{"formula": "Hf3PdPt2In2Al", "sg": "Amm2, orthorhombic", "xc": "r²SCAN", "ΔEf [eV atom⁻¹]": -0.87}
{"formula": "SrSeO4", "sg": "Cmcm", "xc": "r²SCAN", "average volume per atom [Å3/atom]": 15.8, "experiment": "SrSeO4 (P21/c): volume = 14.52 Å³/atom (diffraction)"}
{"formula": "Zr3AsSe3", "sg": "I4132, cubic", "xc": "r²SCAN", "stiffness matrix element C11 [GPa]": 182, "stiffness matrix element C12 [GPa]": 20.3, "stiffness matrix element C44 [GPa]": 35.4}
{"formula": "calcium copper germanide (Ca2Cu6Ge5)", "sg": "I4/mmm, tetragonal", "xc": "r²SCAN", "Fermi-level density of states [per eV per atom]": 0.32}